{"formula": "SrPt2", "sg": "#227", "xc": "PBEsol with spin–orbit coupling", "plasma energy [eV]": 4.0, "root mean square Fermi speed [×10⁶ m/s]": 0.40, "states of both spins at Fermi level [per eV per atom]": 0.77, "electron phonon coupling lambda": 0.45, "transport electron phonon coupling": 0.43, "phonon energy below which half of the transport coupling lies [meV]": 11}
{"formula": "SrMg5", "sg": "#216", "xc": "PET-OMAD-S (machine-learned potential)", "longitudinal speed of sound in a polycrystal [km/s]": 4.652, "transverse speed of sound in a polycrystal [km/s]": 2.516, "elastic Debye temperature [K]": 280.0}
{"formula": "BaIrTeO6", "sg": "P312", "xc": "r²SCAN and HSE06", "remark": "signs depend on the cell's orientation", "piezoelectric stress coefficient (e14) [C/m²]": -0.05, "piezoelectric stress coefficient (e22) [C/m²]": -0.14}
{"formula": "wurtzite GaN", "sg": "#186", "case": "+1% biaxial strain in the (10-10) plane", "xc": "r2SCAN", "remark": "without LO-TO splitting", "highest zone-center phonon frequency [cm⁻¹]": 681, "lab value": "unstrained GaN (P63mc): highest zone-centre phonon 692 cm⁻¹ (300 K, inelastic x-ray scattering)"}
{"formula": "amorphous Lu0.6Zr0.4O1.03N0.44 on GaN", "xc": "r2SCAN", "remark": "a learned potential made the glass", "insulator density [g/cm³]": 7.649, "insulator's optical permittivity": 4.743}
{"formula": "monoclinic ZrO2", "sg": "P21/c", "case": "La on Zr's site next to Sr on Zr's site", "xc": "HSE06", "metastable transition level above valence band (-2/-3) [eV]": 1.22, "metastable transition level below conduction band (-2/-3) [eV]": 3.99}
{"formula": "BaSnF4", "sg": "#166", "case": "Mössbauer signal from 119Sn nuclei", "xc": "r2SCAN", "isomer shift against CaSnO3 or SnO2 (Sn) [mm/s]": 4.66, "quadrupole splitting (Sn) [mm/s]": 0.05, "field gradient Vzz (Sn) [×10²¹ V/m²]": -0.56, "field gradient's asymmetry (Sn)": 0.00}
{"formula": "Hf3Rh2Al3", "sg": "#189", "case": "substitutional indium on the aluminum site (In_Al), 1 in 9", "xc": "TM", "remark": "doubtful: it includes the strain energy of another functional's geometry", "substitution energy [eV]": 0.09}
{"formula": "Li2AgReCl8", "sg": "#10", "xc": "r²SCAN+rVV10", "electron density of states mass [m_e]": 1.6, "effective density of conduction states at 300 K [per cm³]": 5e+19, "distance to the next conduction band of its spin [eV]": 1.17, "hole mass [m_e]": 1.8, "hole density of states mass [m_e]": 2.0, "effective density of valence states at 300 K [per cm³]": 7e+19}
{"formula": "Ca2Pd5Zn5", "sg": "#47", "xc": "r2SCAN", "resistivity times mean free path along worst axis [×10⁻¹⁶ Ω m²]": 25.9}
{"formula": "In4GaAlN3As3", "sg": "#8", "case": "at 15 GPa", "xc": "HSE06", "computed band gap [eV]": 0.00}
{"formula": "Hg3CdSe4", "sg": "Pmn21", "case": "(010) surface, ending in HgCdSe2 over Hg2Se2", "xc": "r²SCAN+rVV10", "surface energy [J/m²]": 0.33}